composition, source, unit cell volume [Å³]
"NdN (Fm-3m, Z = 4)", experimental, 135.9
"CsK2BiCl6 (C2/c, 80 atoms per cell, diffraction)", experimental, 2542
"W (bcc, Im-3m, 2 atoms per cell, 298 K, recovered after high-pressure laser heating, powder XRD)", experimental, 31.64
"Na5La(WO4)4 (I41/a, Z = 4, 300 K, powder XRD)", experimental, 1562
"YbPdAs (hexagonal ZrNiAl-type, P-62m, Z = 3, 300 K, powder neutron diffraction)", experimental, 166.2
"LaNb2FeClO7 (P4/mmm, 12 atoms per cell, powder X-ray diffraction)", experimental, 178.5
"FePO4 (P3121, 18 atoms per cell, neutron powder diffraction)", experimental, 247.3
"Nb2P (Pmma, 54 atoms per cell, diffraction)", experimental, 858.1